* ZrSc₃C₂Te₂ (P3m1, No. 156): r2SCAN meta-GGA absorption cross section per particle volume (C_abs/V) for a small sphere immersed in water, 400 to 700 nm 12 μm²/μm³, absorption cross section per particle volume (C_abs/V) for a small sphere immersed in water, 700 to 1350 nm 6.3 μm²/μm³
* ZnRhFeTa (F4̄3m, No. 216): r2SCAN meta-GGA number of electrons in occupied 3d states per Zn atom 9.9, band center ε_3d − EF of occupied Zn states -7.18 eV
* HfMnCu₂S₄ (I4̄2m, No. 121): r2SCAN meta-GGA S 3p-band center vs. VBM (occupied states) -3.74 eV
* tin(II) telluride (SnTe) (Pnma, No. 62), neutral v(Te) center, Te-rich: r2SCAN+rVV10 change in total magnetic moment 0.0 Bohr magnetons
* GaBa (R3̄m, No. 166), +1.5% uniaxial strain along [11-20]: r2SCAN meta-GGA lowest optical phonon frequency at Γ (imaginary shown as negative) 32.61 cm-1
* Rh₄Ni (Immm, No. 71): r2SCAN meta-GGA net spin moment 0.38 μB/atom
* V₂CSn (Ama2, No. 40): PBEsol+DMFT maximum long-time d-shell magnetic moment in the paramagnetic phase 0.394 Bohr magnetons, largest instantaneous d-shell magnetic moment 1.876 Bohr magnetons, quasiparticle mass renormalisation 1.375
* zincblende cadmium telluride, Te-vacancy-assisted migration of Te-site Cl, q=+3: RPA+ on HSE06's orbitals (remark: The guest and the vacancy have formal charges of one sign, so they may repel, and be kept together only by the definition; The lowest form's or the saddle's largest moves, in the smaller cell and then in HSE06, add up to over 0.8 Å, so HSE06's value is less sure; this method missed its lab check) barrier to long-range migration in 3D 1.13 eV
* MnNa₂O₂ (C2/c, No. 15): HSE06 hybrid DFT calculated Eg (direct) 2.34 eV
* CaGeB₂O₆ (R3̄, No. 148), v(O) center: DD-RSH-CAM (remark: further charges may be stable) (0/2+) thermodynamic transition level above the valence band edge 5.44 eV, (0/2+) thermodynamic transition level below the conduction band edge 3.53 eV, (2−/0) thermodynamic transition level above the valence band edge 7.46 eV, (2−/0) thermodynamic transition level below the conduction band edge 1.51 eV
* InAlW₂S₈ (Cm, No. 8): HSE06 hybrid DFT calculated band gap 0.79 eV
* zincblende GeSi (100), outermost layer Ge, subsurface Si, from the bulk band edges: HSE06 hybrid DFT VBM depth below vacuum 5.02 eV
* Ga₈CuAg₇Te₈S₈ (P1, No. 1): HSEsol ΔHf -0.48 eV per atom
* FeMnY₂Cl₂ (P3m1, No. 156): r2SCAN+rVV10 average QTAIM charge of Y 1.78 e, average QTAIM charge of Mn -0.78 e, average QTAIM charge of Fe -1.19 e, average QTAIM charge of Cl -0.79 e
* Al₃Co₃MoTa (Pmm2, No. 25): DFT (PBEsol) V/N 13.2 Å³/atom
* InAlN₂ (Pmn2₁, No. 31): HSE06 hybrid DFT calculated band gap 2.20 eV [measured: Al0.5In0.5N (alloy, wurtzite, P63mc): optical gap = 2.56 eV (film, sputtered on sapphire, degenerate n-type 10^20-10^21 cm-3, Burstein-Moss shifted)]
* Co7Pt6 (R-3m), (11-20) surface: r2SCAN meta-GGA γ_surf 2.02 J m-2
* CuYBaSe₃ (Cmcm, No. 63): r2SCAN+rVV10 vibrational contribution to the free energy at 50 K 23 meV atom⁻¹, vibrational contribution to the free energy at 100 K 17 meV atom⁻¹, vibrational contribution to the free energy at 200 K -7 meV atom⁻¹, vibrational contribution to the free energy at 298 K -43 meV atom⁻¹, vibrational contribution to the free energy at 600 K -197 meV atom⁻¹, vibrational contribution to the free energy at 1000 K -462 meV atom⁻¹
* Ag₂FeLa₄ (C2/m, No. 12), at 6 GPa: HSE06 hybrid DFT (remark: doubtful: it relaxed to a cell whose proportions differ from the given one's by over 8%) calculated band gap 0.00 eV
* tantalum digermanide (TaGe₂) (P3₂12, No. 153), Pb(Ge) center, 1 in 18: SevenNet-0 (machine-learned potential) substitution energy 1.93 eV
* Mn₄Nb₅P₄ (110) (I4/m, No. 87), outermost layer half a plane of Nb, subsurface Nb and P: r2SCAN meta-GGA magnetic moment within the atomic spheres of the uppermost Mn atoms 2.67 Bohr magnetons
* Ag₅Pd₂Ca₄ (P2/m, No. 10): r2SCAN meta-GGA ħω_p 4.87 eV, rms Fermi velocity ⟨v_F²⟩^(1/2) 7.98 ×10⁵ m/s, product of resistivity and mean free path 17.2 ×10⁻¹⁶ Ω m², smallest intraband plasma frequency 4.45 eV, largest principal value of ωp 5.41 eV, product of resistivity and electron mean free path along the most favourable axis 13.9 ×10⁻¹⁶ Ω m²
* EuNaK₂Cl₆ (R3̄m, No. 166): r2SCAN+rVV10 shifted to the HSE06 gap calculated absorption onset relative to the band gap 0.13 eV, E_onset (direct absorption, α = 10/μm) 7.76 eV, optical absorption coefficient for vertical transitions at a wavelength of 589 nm 0.00 per μm, maximum theoretical PV efficiency for a 0.5-micrometer-thick absorber (direct absorption only) 8.4 %
* CdCaGe (P6̄2m, No. 189): HSE06 with spin–orbit coupling Seebeck coefficient at zero doping and T = 300 K -8 μV/K, Seebeck coefficient at zero doping and T = 600 K -49 μV/K, Seebeck coefficient at zero doping and T = 900 K -71 μV/K
* Al₃Ni₂CoHf₃ (P6̄2m, No. 189): r2SCAN meta-GGA modulus of the cobalt nuclear quadrupole coupling e²Qq/h 20.3 MHz, highest NQR transition frequency for Co 4.34 MHz, Vzz at the Ni nucleus 5.87 ×10²¹ V/m², ηQ(Ni) 0.00, modulus of the nickel nuclear quadrupole coupling e²Qq/h 23.0 MHz, highest NQR transition frequency for Ni 11.5 MHz
* W₇Nb (R3̄m, No. 166), neutral Nb(W) center (site 2 of 3), 32-atom cell, Nb-rich: DFT (PBEsol) formation energy -0.28 eV
* TiRh3 (Pm-3m): rev-vdW-DF2 V/N 14.0 Å³/atom [measured: volume = 13.96 Å³/atom (diffraction)]
* silver copper sulfide (AgCuS) (Cmcm, No. 63): MACE-MPA-0 (machine-learned potential) lowest optical phonon frequency at Γ (imaginary shown as negative) 39.92 cm-1
* Ag2HgGeSe2Te2 (Fmm2), (110) surface, 12.3 Å film: DFT-LDA (remark: doubtful: it includes the strain energy of another functional's geometry) γ_surf 0.53 J m-2
* Ce2Mo2C3 (C2/m): r2SCAN meta-GGA unscreened Drude plasma energy 2.26 eV, lowest principal unscreened plasma frequency 1.80 eV, position of the lowest plasmon resonance 16.72 eV, solar absorptance αs (opaque) 47 %, visible light transmittance of a 10 nm film 26 %, width of the hyperbolic region 0.00 eV
* K3Ac3HfS8 (R-3m): r2SCAN+rVV10 number of electrons in occupied 3p states per S atom 4.8, S 3p-band center vs. VBM (occupied states) -1.17 eV
* Sr2Ti3O8 (C2/m): r2SCAN meta-GGA V/N 13.3 Å³/atom